r2SCAN+rVV10 run on cubic AgTe3 (space group Im-3m, no. 229) finished: volume per atom = 28.0 A^3/atom [experiment: AgTe3 (R3m): volume = 28.44 Å³/atom (diffraction)]
a dielectric-dependent hybrid + spin-orbit coupling run on BaZrO3/Sr0.5Pb0.5HfO3 heterostructure (substrate: Sr0.5Pb0.5HfO3(001)) finished: valence band offset Ev(BaZrO3) − Ev(Sr0.5Pb0.5HfO3) = -1.140 eV, calculated band gap Eg of BaZrO3 = 5.292 eV, calculated band gap Eg of Sr0.5Pb0.5HfO3 = 4.271 eV
r2SCAN meta-GGA run on orthorhombic MgIrAs (space group Pnma, no. 62), 193Ir Mössbauer resonance finished: iridium isomer shift referenced to metallic iridium = -0.62 mm/s
r2SCAN meta-GGA run on tetragonal TaAuZn (space group P4/nmm, no. 129) finished: average volume of tantalum atoms by Bader partitioning = 16.6 Å3, average volume of gold atoms by Bader partitioning = 19.5 Å3, average volume of zinc atoms by Bader partitioning = 13.0 Å3
r2SCAN+rVV10 run on CsKO (space group R3m) finished: electron occupation of the 5p subshell per cesium atom = 5.9, VBM-referenced center of mass of the occupied Cs 5p partial DOS = -8.54 eV, electron occupation of the 3p subshell per potassium atom = 6.0, VBM-referenced center of mass of the occupied K 3p partial DOS = -13.49 eV, electron occupation of the 2p subshell per oxygen atom = 5.4, VBM-referenced center of mass of the occupied O 2p partial DOS = -0.34 eV
HSE06 hybrid DFT run on triclinic C12H18Cl4N2OZn (space group P-1, no. 2) finished: calculated smallest direct gap = 5.44 eV, calculated SOC-corrected band gap = 5.40 eV
r2SCAN + spin-orbit coupling run on trigonal Y2CH2 (space group P-3m1, no. 164), n-type conduction (remark: The undoped crystal's own electrons and holes change the coefficient by 10 μV/K or more up to 10²¹ per cm³ at 300 K, up to 10²¹ at 600 K and up to 10²¹ at 900 K, and the second set's often at heavier doping and lower temperature too. Those values hang on the overlap, and on giving electrons and holes the same relaxation time. r2SCAN can close a real gap. HSE06 gives these bands no gap) finished: thermopower at 900 K for a doping level of 1e+18 cm⁻³ = -45 μV/K, thermopower at 900 K for a doping level of 1e+19 cm⁻³ = -46 μV/K, thermopower at 900 K for a doping level of 1e+20 cm⁻³ = -54 μV/K, thermopower at 900 K for a doping level of 1e+21 cm⁻³ = -77 μV/K
r2SCAN+rVV10 run on orthorhombic Ba2ZnHfS5 (space group Cmc21, no. 36), temperature: 300 K finished: cubic anharmonic force as a percentage of the harmonic force at classical thermal displacements = 20, percentage of the inverse lifetime of heat-carrying phonons due to four-phonon collisions = 10, off-diagonal contribution to lattice thermal conductivity in percent = 9